Bi₃Br₄S₄Sb [P1, no. 1], under biaxial strain of +2.4% in the (100) plane, other dimensions fixed
functional: HSE06+D3(BJ)
calculated Eg (direct): 2.433 eV
ΔE vs. the undeformed cell: 6.653 meV per atom
half-trace of the in-plane stress tensor (compression negative): 1.547 GPa

ordered CsMg₀.₅Cd₀.₅Br₃ [Fm-3m, no. 225]
functional: hybrid DFT (HSE06)
calculated Eg (direct): 2.717 eV

zirconium molybdate [C2/c, no. 15]
functional: B1WC
calculated Eg (direct): 4.375 eV

Cl₂HRb₃, (11-20) slab, ~9 Å slab cut parallel to {110} of the cubic parent structure, with Tl occupying the outermost Rb sites
functional: DFT-PBEsol
calculated Eg (direct): 2.720 eV

zircon-type LuVO4 [I41/amd], +1.2% uniaxial strain along [001]
functional: TASK
calculated Eg (direct): 3.761 eV
experiment: LuVO4 (I41/amd): optical gap 3.76 eV (at an unstated temperature, by optical absorption, on a single crystal)

BCuO₂(110) slab [I-42d, no. 122], film 12.2 angstroms in thickness
functional: DFT (LDA)
calculated Eg (direct): 1.068 eV

MgO [P63/m]
functional: B1WC
calculated Eg (direct): 4.800 eV
experiment: MgO (Fm-3m): band gap 7.8 eV (direct)

half-Heusler lithium zinc arsenide [F-43m, no. 216]
functional: B1WC
calculated Eg (direct): 1.534 eV
experiment: band gap 1.51 eV (300 K, optical absorption edge)

sodium pyrosilicate [P2/c, no. 13], -1% (001) biaxial strain
functional: DFT (r2SCAN)
calculated Eg (direct): 4.076 eV

ordered In₀.₈₇₅Ga₀.₁₂₅Te₀.₃₇₅Se₀.₆₂₅ [P3m1, no. 156], +1.5% (0001) biaxial strain
functional: r2SCAN+D3(BJ)
calculated Eg (direct): 0.220 eV

Ba₃O₉Ti₂Zr [Amm2, no. 38], P = 12 GPa
functional: hybrid DFT (HSE06)
calculated Eg (direct): 3.748 eV

AsRuSe [P2₁/c, no. 14]
functional: B1WC
calculated Eg (direct): 1.772 eV